## Ni₆GeAs [P4/mmm]
r2SCAN meta-GGA results
average volume per atom: 11.1 A^3/atom

## NaGaAs [C2/m], -1% biaxial strain in the (001) plane
GGA-PBEsol results
average volume per atom: 22.8 A^3/atom

## TaBaS₃ [Pnma]
r2SCAN meta-GGA results
average volume per atom: 22.9 A^3/atom
lab value: TaBaS3 (P63/mmc): volume = 23.31 Å³/atom (diffraction)

## In₂Ni [Fm3̄m], +1% biaxial strain in the (001) plane
WC results
average volume per atom: 19.6 A^3/atom